Crystal & Space group & Case & Functional & Cell volume per atom [Å³/atom] & measured \\
\hline
Lu$_4$InGaN$_2$ & P$\bar{6}$m2 & - & GGA-PBEsol & 18 & - \\
Cu$_2$HfO$_4$ & P2$_1$/c & - & r²SCAN & 11 & - \\
Ag2InBSe4 & I-4 & - & r²SCAN & 23 & - \\
VO & Pbcm & - & r²SCAN & 10 & VO (Fm-3m): volume 8.74 Å³/atom (diffraction) \\
Mg$_5$SnCl$_{12}$ & C2/m & - & r2SCAN+rVV10 & 23 & - \\
Y$_4$Al$_2$O & I4/mmm & - & r²SCAN & 24 & - \\
Hg$_2$PdF$_6$ & P4$_2$/mnm & - & r²SCAN & 16 & - \\
SrMgCuGa & R3m & - & LDA & 23 & - \\
ScSb$_3$S$_6$ & Pnma & - & r2SCAN+rVV10 & 24 & - \\
NbCuAl & Amm2 & - & r²SCAN & 15 & - \\
Ti$_2$Nb$_2$N$_3$ & C2/m & - & GGA-PBEsol & 11 & - \\
CaMn$_2$O$_8$ & P$\bar{3}$m1 & - & PET-OMat-S+D3(BJ) (machine-learned potential) & 15 & - \\
VCrB$_2$ & Amm2 & at 2.5 GPa & LDA & 8 & - \\
Fr$_2$Na$_3$I$_5$ & C2/m & - & PET-MAD-S 1.6 (machine-learned potential) & 45 & - \\
In$_4$NP$_2$As & Cm & - & GGA-PBEsol & 23 & - \\
marcasite LiO$_2$ & Pnnm & - & r²SCAN & 9 & volume 9.61 Å³/atom (diffraction) \\
CaAs2Se4 & P41212 & - & r²SCAN & 29 & - \\
Fe$_8$O$_9$(OH)$_6$ & C2 & - & HSE06+D3 & 9 & - \\
TiAlCr$_2$N$_4$ & Pmm2 & at 4.5 GPa & PET-OMat-S (machine-learned potential) & 9 & - \\
Ge$_2$S$_2$SeTe & P3m1 & - & LDA & 21 & - \\
InGaP$_2$ & P3m1 & +0.75% biaxial strain in the (0001) plane & GFN1-xTB (tight binding) & 24 & - \\
MnAu$_2$ & I4/mmm & - & r²SCAN & 17 & - \\
Ti$_3$Cu$_3$Sb$_4$ & Fdd2 & - & r2SCAN+rVV10 & 19 & - \\
BaZnCo$_2$F$_8$ & P$\bar{1}$ & - & r2SCAN+U & 14 & - \\
NaHoO$_2$ & R$\bar{3}$m & - & r²SCAN & 14 & - \\
CaSnSe2 & Cmcm & - & optB86b-vdW & 26 & - \\
KRbLaYTe$_2$S$_2$ & P2/m & - & GGA-PBEsol & 33 & - \\
Pt8NiPd & P4/m & +1.6% biaxial strain in the (001) plane & CHGNet 0.3.0 (machine-learned potential) & 15 & - \\
SrAuSb & F$\bar{4}$3m & - & MACE-MPA-0 (machine-learned potential) & 29 & SrAuSb (P63/mmc): volume 27.40 Å³/atom (diffraction) \\
CsAu$_3$Te$_3$ & Pm$\bar{3}$n & - & r2SCAN+rVV10 & 32 & - \\
NbMoTe$_4$ & P$\bar{6}$m2 & - & r2SCAN+rVV10 & 26 & - \\
In$_2$GaN$_3$ & Pm & - & HISS & 14 & - \\